DFT results

Ga4Ag3MgBa2 (P-4m2, #115) | r2SCAN | energy above the convex hull: 101 meV/atom | energy of cohesion: 2.87 eV atom⁻¹ | D(EF): 0.64 per eV per atom | band-structure Sommerfeld coefficient γ_band: 15.0 mJ/(mol K²) | crystal density: 6.24 g/cc
iron(II) oxide (FeO) (C2/c, #15) | r2SCAN+U | average atomic volume at 300 K: 10.43 Å^3/atom | density at 300 K: 5.72 g/cc | static bulk modulus: 159 GPa | volumetric elastic modulus at 0 K: 154 GPa | volumetric elastic modulus at 300 K: 149 GPa | heat capacity at constant pressure (T = 300 K): 42.8 J/(mol K); vs observed: FeO (Fm-3m): heat capacity = 49.95 J/(mol K) (298 K); FeO (R-3m): volume = 10.04 Å³/atom (12 K, diffraction); FeO (cubic wustite, Fm-3m): bulk modulus = 149 GPa (298 K, isothermal, nonstoichiometric Fe_xO with x = 0.90-0.98, fitted with pressure derivative 3.5, hydrostatic X-ray compression); FeO (wüstite, NaCl type, Fm-3m): density = 5.7 g/cm³ (iron-deficient Fe1-xO)
Lu2FeGaC (P4/mmm) | PBEsol+DMFT | Sommerfeld constant: 11.390 mJ/(mol K²)
Zn2PdSc (Fm-3m, #225) | r2SCAN | energy above the convex hull: 32 meV/atom | energy of cohesion: 3.33 eV atom⁻¹ | D(EF): 0.37 per eV per atom | band-structure Sommerfeld coefficient γ_band: 3.52 mJ/(mol K²) | crystal density: 7.58 g/cc